Simulation summary

1. Ga7AlTeSe7 [P3m1], at 4 GPa: r2SCAN+D3(BJ) volume 23.0 Å³/atom
2. Hf₄S₄Se₃Te [P3m1]: r2SCAN+D3(BJ) volume 24.2 Å³/atom
3. Be₃HgS₃Se [P3m1]: SevenNet-0+D3(BJ) (machine-learned potential) volume 17.1 Å³/atom
4. AlIn₃O₄F₄ [P3m1]: DFT-r2SCAN volume 14.3 Å³/atom
5. CuZn₂GaTe₄ [I4̄2m]: DFT-r2SCAN volume 27.9 Å³/atom
6. Sb₄O₅Cl₂ [P2₁/c]: rev-vdW-DF2 volume 19.9 Å³/atom [lab value: volume 19.51 Å³/atom (293 K, diffraction)]
7. La2Si [Pnma]: DFT-r2SCAN volume 30.3 Å³/atom
8. Rb2PuZrTe4 [P2/m]: r2SCAN+rVV10 volume 35.6 Å³/atom
9. Hg₃Zn₂Se₅ [Cm], uniaxially strained by +2% along [100]: PET-MAD-S 1.6 (machine-learned potential) volume 26.9 Å³/atom
10. WIr3 [Pm-3m]: DFT (LDA) volume 14.0 Å³/atom [lab value: WIr3 (P63/mmc): volume 14.35 Å³/atom (diffraction)]
11. LiAgSO₄ [I4̄]: MACE-MPA-0 (machine-learned potential) volume 14.8 Å³/atom
12. WMoSi₂C₄ [P3m1], uniaxially strained by -1% along [0001]: PET-OMat-S (machine-learned potential) volume 11.6 Å³/atom
13. InGa₂P₃ [P3m1], (0001) in-plane biaxial strain of -1.6%: GFN1-xTB (tight binding) volume 22.9 Å³/atom
14. cubic silicon diphosphide: DFT-r2SCAN volume 15.6 Å³/atom [lab value: volume 15.36 Å³/atom (diffraction)]
15. BaSrAgZn [Amm2]: DFT-r2SCAN volume 34.1 Å³/atom
16. BaPd₂Cd [Pmmn]: r2SCAN+rVV10 volume 24.9 Å³/atom